DFT results

## LaNi4Sn2 (I4/mcm)
r²SCAN+rVV10 results
formation energy: -0.4 eV atom⁻¹

## magnesite (MgCO3)
DFT-PBEsol results
remark: without LO-TO splitting
ω_max(Γ): 1448 cm⁻¹
experiment: highest zone-centre phonon 1446 cm⁻¹ (single crystal, Raman)

## HfO2 (Pnma)
DFT-r2SCAN results
D_calc: 10.47 g/cm^3
energy relative to competing phases: 37 meV per atom
cohesive energy E_c: 7.78 eV atom⁻¹
experiment: HfO2 (phase not stated): density 10.2 g/cm³, cohesive energy 7.815 eV per atom (heats of formation)

## tetragonal KZrF5 (I-4m2)
DFT-r2SCAN results
formation energy: -3.7 eV atom⁻¹

## rhombohedral LuYBi2 (R-3m)
r²SCAN+rVV10 results
net magnetization: 0.0 μB/atom

## tetragonal HfZrCSi (P4/mmm)
DFT-r2SCAN results
elastic constant C13: 63.40 GPa
elastic constant C33: 332.3 GPa
elastic constant C44: 75.79 GPa
isotropic Poisson ratio (VRH): 0.240
longitudinal sound velocity v_l (polycrystalline): 6.000 km/s
shear sound speed (polycrystalline): 3.510 km/s

## CuAu-ordered Ga2PAs (P-4m2), biaxial ε_∥ = +2.25%, (001) plane
GFN1-xTB (tight binding) results
volume: 24 Å³/atom

## bromellite (BeO), 3 GPa
DFT-PBEsol results
volume: 7 Å³/atom
experiment: BeO (P63mc) at ambient pressure: volume 6.90 Å³/atom (diffraction)

## rhombohedral CaYSe2 (R-3m)
DFT-r2SCAN results
D_calc: 4.82 g/cm^3
cohesive energy E_c: 4.97 eV atom⁻¹
density of states at the Fermi energy: 0.366 per eV per atom

## LiZnP (F-43m), at 12 GPa
GW (G0W0 from PBE) results
calculated smallest direct gap: 3.147 eV

## quartz (SiO2) (P3121), +2% (0001) biaxial strain, out-of-plane dimension fixed
DFT-PBEsol results
electron band mass: 0.51 m0
experiment: SiO2 (amorphous): electron mass 0.5 m_e (film, tunnelling effective mass, thermally grown thin oxide, Fowler-Nordheim tunnelling)

## rhombohedral TlBiSe2 (R-3m)
DFT-PBE results
E_exf: 3.4 meV Å⁻²

## Au2MnIn (Fm-3m)
DFT-r2SCAN results
formation energy: -0.3 eV atom⁻¹

## Zr2Nb3Se (P4/nmm)
DFT-r2SCAN results
formation energy: -0.4 eV atom⁻¹

## triclinic Na3CoO4 (P-1), ion: Na, by: vacancy
the learned potential PET-OMat (on structures that it relaxed and DFT didn't) results
sodium vacancy migration energy E_m (machine-learning interatomic potential): 0.59 eV
MLIP migration energy for three-dimensional vacancy-mediated Na diffusion: 0.94 eV

## hexagonal In4SeS3 (P-6m2)
PBE+D3(BJ) results
formation energy: -0.6 eV atom⁻¹

## CsLuGeS4 (R-3)
r²SCAN+rVV10 results
D_calc: 3.82 g/cm^3
energy relative to competing phases: 89 meV per atom
cohesive energy E_c: 4.47 eV atom⁻¹

## hexagonal NaZnSb (P-6m2)
HSEsol results
calculated E_gap: 0.5 eV

## β-Si3N4, starting from the P63 structure
PET-OMat-S (machine-learned potential) results
total energy with respect to the P63/m structure: 0.00 meV per atom

## tetragonal Zr2HfCN2 (I4/mmm), using the Ti2HfCN2 cell parameters
DFT-PBEsol results
mean density of states in a window of roughly ±0.2 eV centred on E_F: 0.234 states/eV per atom

## rhombohedral NaLaS2 (R-3m)
r²SCAN+rVV10 results
net magnetization: 0.0 μB/atom

## TaFe3 (Fm-3m)
DFT-r2SCAN results
net magnetization: 1.4 μB/atom

## CdZn3O4 (P-43m)
SevenNet-l3i5 (machine-learned potential) results
lowest q = 0 optical phonon frequency ν_opt (minus sign if imaginary): 95.13 cm⁻¹

## rhombohedral TaWMoC2 (R3m)
PET-MAD-S 1.6 (machine-learned potential) results
lowest q = 0 optical phonon frequency ν_opt (minus sign if imaginary): 87.47 cm⁻¹

## tetragonal TiMoAl2 (I4/mmm)
DFT-PBE results
formation energy: -0.3 eV atom⁻¹

## PbSeO3 (P21/m), sheet, 2 layers
rVV10 results
cleaving energy: 1.0 J/m^2

## GaAlBAs3 (P3m1)
PET-OMat-S (machine-learned potential) results
remark: without LO-TO splitting
ω_max(Γ): 611 cm⁻¹

## trigonal MgPt2Al2 (P-3m1), wavelength: 633, thickness: 10
PBEsol, for the best-conducting or the mean polarisation results
remark: above a zero of ε1 at 2.12 eV that is too damped to count
lowest plasmon excitation energy (polarization-averaged or polarized along the best-conducting direction): 16.25 eV

## triclinic P3O2F11 (P1), treated as non-magnetic
r²SCAN+D4 results
D_calc: 2.34 g/cm^3

## tetragonal Mo2RuCu (P4mm)
DFT-r2SCAN results
formation energy: 0.2 eV atom⁻¹

## orthorhombic FeHF4 (Imma)
r²SCAN+U results
D_calc: 3.73 g/cm^3
energy relative to competing phases: 80 meV per atom

## trirutile NiTa2O6
DFT-PBE results
modulus of rigidity: 85 GPa
Young's modulus of elasticity: 221 GPa